When Rb3MnCl7 (P4/mbm) is calculated with r2SCAN+U+rVV10, the energy above the convex hull is 44 meV atom⁻¹ and the volumetric mass density is 3.00 g/cm^3.
When CuPdTe4 (P2/m, No. 10) is calculated with r2SCAN+rVV10, the free-carrier plasma frequency is 4.52 eV, the RMS Fermi velocity is 6.11 ×10⁵ m/s, the product of resistivity and mean free path is 15.8 ×10⁻¹⁶ Ω m², the lowest Drude plasma frequency is 2.91 eV, the plasma frequency along the direction where it is highest is 6.20 eV and the best-axis ρλ is 9.23 ×10⁻¹⁶ Ω m².
When RbPuAu2Sb2 (P-3m1, No. 164) is calculated with r2SCAN+rVV10, the Vzz at the Rb nucleus is -1.67 ×10²¹ V/m², the η of the EFG at Rb is 0.07, the abs(CQ) for Rb is 5.40 MHz, the highest Rb NQR frequency is 2.70 MHz and the Vzz at the Sb nucleus is -25.2 ×10²¹ V/m².
We ran r2SCAN+rVV10 on Sn2SeS (Pmn21, No. 31) and found that its shear modulus G is 21.0 GPa, its modulus of elasticity is 51.6 GPa, its Poisson coefficient is 0.23, its volumetric mass density is 5.59 g/cm^3, its bulk modulus of elasticity is 29.5 GPa and its universal anisotropy index A^U is 1.6.
When LiCoO2 (R-3m) is measured, the highest zone-centre phonon is 594 cm⁻¹ (powder, Raman mapping). When HT-LiCoO2 is calculated with HSEsol (remark: without LO-TO splitting), the highest Γ-point phonon frequency is 644 1/cm.
We ran PET-OMat-S (machine-learned potential) on LaAgCdAs2 (P3m1, No. 156) (remark: without LO-TO splitting) and found that its highest Γ-point phonon frequency is 171 1/cm.
We ran r2SCAN on As substituting for Si (site 4 of 4) in La2NiCuSi4 (C2) (1 in 16) and found that its electronic DOS in a window of about ±0.4 eV centered on the Fermi energy is 0.293 states/eV per atom.
We ran r2SCAN on Pt3ZnSi5 (C2/c, No. 15) and found that its bare Drude plasma energy is 5.11 eV, its minimum Drude plasma frequency over polarization directions is 4.76 eV, its position of the lowest plasmon resonance is 19.95 eV, its quasi-static Q_LSPR (−ε1/ε2) at 633 nm is 0.35, its total solar absorptance of an opaque surface is 40 % and its daylight transmittance of a 10 nm film is 43 %.
When L10 VIr (P4/mmm, No. 123) (shear strain of +3.6% between the [110] and [001] directions) is calculated with PBEsol, the lowest ω_opt(Γ) (< 0 if imaginary) is 168.8 1/cm.
Experimentally, NiCr2O4 (I41/amd) has a bulk modulus of 183 GPa (powder, 300 K, synchrotron XRD in helium-loaded diamond-anvil cell). We ran r2SCAN+rVV10, Reuss's bound, as under hydrostatic pressure on NiCr2O4 (Fd-3m, No. 227) and found that its bulk modulus B is 182 GPa.
When the (11-2) surface of TaNb5C4 (C2/m) is calculated with r2SCAN, the WF is 3.88 eV.
When free carriers (electrons) in 4H-AlN is calculated with HSE06 + spin-orbit coupling, the thermoelectric power at 300 K and a carrier density of 1e+18 cm⁻³ is -480 μV/K, the thermoelectric power at 300 K and a carrier density of 1e+19 cm⁻³ is -285 μV/K, the thermoelectric power at 300 K and a carrier density of 1e+20 cm⁻³ is -113 μV/K and the thermoelectric power at 300 K and a carrier density of 1e+21 cm⁻³ is -34 μV/K.
We ran PBEsol on SrGa2As2 (P63/mmc) and found that its elastic constant C44 is 40.21 GPa, its Poisson's ratio from the Hill-averaged bulk and shear moduli is 0.221, its polycrystalline longitudinal sound velocity is 4.583 km s⁻¹, its polycrystalline shear wave velocity is 2.744 km s⁻¹ and its θD^el is 313.2 K.
When BaIn4Sn3 (P4/mmm, No. 123) is calculated with r2SCAN, the Ba-5d N(EF) per eV per Ba atom is 0.28, the In-5s N(EF) per eV per In atom is 0.078, the In-5p N(EF) per eV per In atom is 0.26, the Sn-5s N(EF) per eV per Sn atom is 0.077 and the Sn-5p N(EF) per eV per Sn atom is 0.19.
We ran DD-RSH-CAM on the oxygen vacancy in beta-TaON (remark: further charges may be stable) and found that its (2+/+) CTL above the VBM is 2.44 eV, its (2+/+) CTL below the CBM is 0.95 eV, its (+/0) CTL above the VBM is 2.78 eV and its (+/0) CTL below the CBM is 0.60 eV.
When Ta3RhBe8 (P3m1, No. 156) is calculated with r2SCAN, the tantalum 5d occupation number per atom is 3.9, the band center ε_5d − EF of occupied Ta states is -2.29 eV, the rhodium 4d occupation number per atom is 8.0 and the band center ε_4d − EF of occupied Rh states is -3.67 eV.
We ran HSE06 + spin-orbit coupling on free carriers (electrons) in chalcopyrite ZnGeSb2 (I-42d, No. 122) and found that its thermoelectric power at 900 K and a carrier density of 1e+18 cm⁻³ is -228 μV/K, its thermoelectric power at 900 K and a carrier density of 1e+19 cm⁻³ is -381 μV/K, its thermoelectric power at 900 K and a carrier density of 1e+20 cm⁻³ is -227 μV/K and its thermoelectric power at 900 K and a carrier density of 1e+21 cm⁻³ is -92 μV/K.
We ran r2SCAN on W2Co3Ir3 (Pm, No. 6) and found that its W-5d N(EF) per eV per W atom is 0.32, its Co-3d N(EF) per eV per Co atom is 0.54 and its Ir-5d N(EF) per eV per Ir atom is 0.40.
We ran r2SCAN on CuMnSnS4 (Imma) (at 300 K) and found that its ω at 50% κph accumulation (100 nm grains) is 55 1/cm and its ω at 90% κph accumulation (100 nm grains) is 152 1/cm.
When a substitutional chlorine impurity at the oxygen site in melt-quenched amorphous SiO2 is calculated with HSE06 (remark: this method missed its lab check; a learned potential made the glass; HSE06 spreads holes too much in silica; only 3 of 6 sites gave a value), the standard deviation of the site distribution of vertical levels for the 0 to +1 transition, referenced to the valence band top is 0.20 eV and the standard deviation of the site distribution of vertical levels for the 0 to -1 transition, referenced to the valence band top is 0.05 eV.
We ran r2SCAN on K2SnTaO6 (Fm-3m, No. 225) (remark: doubtful) and found that its λ is 0.108 and its electron mean free path λ (300 K) is 8.137 nm.
Experiment gives KMgF3 (Pm-3m) an electronic permittivity of 2.04 (cubic perovskite). We ran r2SCAN+D3 on perovskite KMgF3 and found that its ion-clamped dielectric constant is 2.03.
When rutile-like MnC4N6 is calculated with r2SCAN, the magnetization M is 0.00 μ_B/atom.
When C6H8Cl2N4 (C2/c, No. 15) is calculated with r2SCAN+rVV10, the energy above the convex hull is 251 meV atom⁻¹, the E_coh is 4.51 eV atom⁻¹ and the volumetric mass density is 1.59 g/cm^3.